RbSnInCl6 (space group P312, No. 149) by r2SCAN -> mean electronic dielectric constant ε∞ 2.872, directionally averaged long-wavelength refractive index 1.695
zinc blende BAs by r²SCAN+D3(BJ)-ATM -> mean electronic dielectric constant ε∞ 9.284, directionally averaged long-wavelength refractive index 3.047, optical anisotropy Δn (ne − no) 0.000; vs experiment: refractive index 3.02 (single crystal, at 778 nm, Brewster angle)
LiGaSe2 (space group P-4m2, No. 115) by PBEsol (remark: doubtful) -> mean electronic dielectric constant ε∞ 6.165, directionally averaged long-wavelength refractive index 2.483
Mg3Zn2Te5 (space group I-4m2, No. 119) by LDA -> mean electronic dielectric constant ε∞ 6.940, directionally averaged long-wavelength refractive index 2.634, optical anisotropy Δn (ne − no) -0.045
Zn3HgW2O8 (space group P1, No. 1) by PBEsol -> mean electronic dielectric constant ε∞ 7.188, directionally averaged long-wavelength refractive index 2.681
Mg2CdZnTe2Se2 (space group Pmm2, No. 25) by PBEsol (remark: doubtful) -> mean electronic dielectric constant ε∞ 6.646, directionally averaged long-wavelength refractive index 2.578
Rb2K2BeP2 (space group R-3m) by PBEsol (remark: doubtful) -> mean electronic dielectric constant ε∞ 4.478, directionally averaged long-wavelength refractive index 2.116
LiBa4CuC2O10 (space group I-42m, No. 121) by r²SCAN+D3(BJ) -> mean electronic dielectric constant ε∞ 3.652, directionally averaged long-wavelength refractive index 1.911